Compound  Symmetry  Case  expt.  Functional  Remark  Highest zone-center phonon [cm-1]
RbGeP  R3m, No. 160  -  -  PBEsol  without LO-TO splitting  346
AlV2Nb  Fm-3m, No. 225  -  -  r2SCAN  without LO-TO splitting  335
GaAgMgSe3  Cm, No. 8  -  -  PET-OMat-S+D3(BJ) (machine-learned potential)  without LO-TO splitting  305
Ir6TiHfSc4  C2/m, No. 12  ε_biax = -0.5% in the (100) plane  -  r2SCAN  without LO-TO splitting  297
Hg3ZnTe4  P-43m, No. 215  -  -  SG4  without LO-TO splitting  167
delta-Ni2Al3  -  -  -  MACE-MPA-0 (machine-learned potential)  without LO-TO splitting  361
Sr2GeTe2F2  P-4m2, No. 115  -  -  PBEsol  without LO-TO splitting  267
CuPtBa2N  P4/mmm, No. 123  -  -  PBEsol  without LO-TO splitting  827
In4TiSc3  I4/mmm, No. 139  -  -  SevenNet-l3i5 (machine-learned potential)  without LO-TO splitting  213
LaSiGe  P6/mmm, No. 191  -  -  MACE-MPA-0 (machine-learned potential)  without LO-TO splitting  251
VCsS2  C2/c, No. 15  -  -  r2SCAN+rVV10  without LO-TO splitting  469
SnCsF2Br  Cm, No. 8  uniaxial [010] strain of -0.75%  -  PBEsol  without LO-TO splitting  387
VRbN2  Fd-3m, No. 227  -  -  HSE03  without LO-TO splitting  1109
AlBaSiH  P3m1, No. 156  -  -  r2SCAN  without LO-TO splitting  1309
In4HgAs4Se  R3m, No. 160  -  -  PBEsol  without LO-TO splitting  219
Cs5As2Br12  R-3m, No. 166  -  -  r2SCAN+rVV10  without LO-TO splitting  218
Rh4NbTa3  I4/mmm, No. 139  -  -  r2SCAN  without LO-TO splitting  230
Zn2AgZr3  P4/mmm, No. 123  ε_biax = +0.8% in the (001) plane  -  PBEsol  without LO-TO splitting  183
Ti2Pt  I4/mmm  -  -  MACE-MPA-0 (machine-learned potential)  without LO-TO splitting  335
M-fergusonite lutetium orthoniobate  -  ε_biax = +1% in the (001) plane  -  PET-MAD-S 1.6 (machine-learned potential)  without LO-TO splitting  754
K3BAs2  C2/c, No. 15  -  -  r2SCAN+rVV10  without LO-TO splitting  1000
orthorhombic cadmium diphosphide  -  +2.4% (001) biaxial strain, out-of-plane dimension fixed  unstrained CdP2 (P43212): highest zone-centre phonon = 465.7 cm⁻¹ (single crystal, infrared reflectance)  r2SCAN  without LO-TO splitting  446
AuKSe  Cmcm, No. 63  -  -  r2SCAN+rVV10  without LO-TO splitting  235
AgYMg2  F-43m, No. 216  -  -  optB86b-vdW  without LO-TO splitting  247
PrSr2SbO6  P21/c, No. 14  -  -  r2SCAN  without LO-TO splitting  712
Ca2SF2  P-3m1, No. 164  -  -  PBEsol  without LO-TO splitting  325
C2H4P4  Cc  at 3 GPa  -  rVV10  without LO-TO splitting  3017
Cu2Ga2SSe3  C2  -  -  PBEsol  without LO-TO splitting  322
MoV2O8  Cmm2, No. 35  -  -  r2SCAN  without LO-TO splitting  1007
Ti4CN3  P2/c, No. 13  -  -  MACE-MPA-0 (machine-learned potential)  without LO-TO splitting  677
Li2CaHfF8  I-4  -  -  r2SCAN  without LO-TO splitting  532
Dy4Ba3O9  R32, No. 155  -  -  r2SCAN  has imaginary modes; without LO-TO splitting  672